Formula	Symmetry	System	Method	Remark	Result	expt.
Pt2Au	P-3m1	(0001) surface, 13.9 Å film	r²SCAN	-	density of states within about 0.2 eV of the Fermi energy 0.985 states/eV per atom	-
FeHP2O7	P2_1/c	-	r2SCAN+U	-	distance to the convex hull 6 meV/atom; ρ 3.08 g/cc	-
Ta2Mn3Ni	R-3m	-	r²SCAN	-	cell volume per atom 13.9 Å³ per atom	-
Cs3Te2Se2	P-1	-	HSE	doubtful: it includes the strain energy of another functional's geometry	E_form -0.86 eV atom⁻¹	-
Ta2Nb5W	I4/mmm	-	r²SCAN	-	shear elastic modulus 41.0 GPa; elastic modulus 115 GPa; negative ratio of transverse to axial strain 0.40; ρ 11.8 g/cc; hydrostatic bulk modulus 197 GPa; Ranganathan–Ostoja-Starzewski anisotropy index 0.75	-
TaP	I41md	-	r²SCAN	-	unit-cell edge length a 3.318 angstrom; c 11.44 angstrom	a = 3.32, c = 11.34 Å (body-centred tetragonal, non-centrosymmetric, single crystal, 300 K, x-ray diffraction)
Nb3MoS5Se3	P3m1	-	HSE06+D3(BJ)	-	E_form -1.07 eV atom⁻¹	-
La4SbTe7	P-4m2	neutral missing lanthanum atom (next to 9 Te), 24-atom cell	HSE	doubtful	density of states within about 0.4 eV of the Fermi energy 0.309 states/eV per atom	-
NaTl3Np2S6	C2/m	-	r2SCAN+rVV10	-	E_form -1.27 eV atom⁻¹	-
Ru2PtGa4	I4/mmm	-	r²SCAN	-	Ru 4d contribution to N(EF) in states per eV per Ru atom 0.67; Pt 5d contribution to N(EF) in states per eV per Pt atom 0.31; Ga 4s contribution to N(EF) in states per eV per Ga atom 0.054; Ga 4p contribution to N(EF) in states per eV per Ga atom 0.24	-
Zr4CuP	P4/mcc	-	r²SCAN	-	⟨V_Bader⟩(Zr) 18.4 Å^3; ⟨V_Bader⟩(Cu) 19.3 Å^3; ⟨V_Bader⟩(P) 20.1 Å^3	-
Cmc2_1 Cs2S3 (010)/I-4 Cu2ZnSnS4 (100), coincidence cell 2	-	-	r2SCAN+rVV10 with HSE06 band edges	-	VBO (film − the substrate) -0.0535 eV; CBO (film − the substrate) 1.03 eV	-
Au6ZnSn2	Cmmm	-	r²SCAN	-	imaginary part of the interband dielectric function at 3 eV 7.3; imaginary part of the interband dielectric function at 5 eV 5.2	-
CdGePAs	Cc	(010)-oriented surface, 4.1 Å film	N12	doubtful: it includes the strain energy of another functional's geometry	surface energy 0.41 J m-2	-
Ag2IrF6	P42/mnm	-	r²SCAN	-	density of states effective mass for electrons 21 m₀; Nc at room temperature 2.4e+21 cm⁻³; energy separation to the next conduction band of the same spin 0.00 eV; hole effective mass 4.4 m₀; DOS effective mass m*_DOS (holes) 5.6 m₀; effective density of states in the valence band at room temperature 3.4e+20 cm⁻³	-
B4PAsSb2	Pmm2	-	SevenNet-l3i5 (machine-learned potential)	-	lowest ω_opt(Γ) (< 0 if imaginary) 106.6 cm⁻¹	-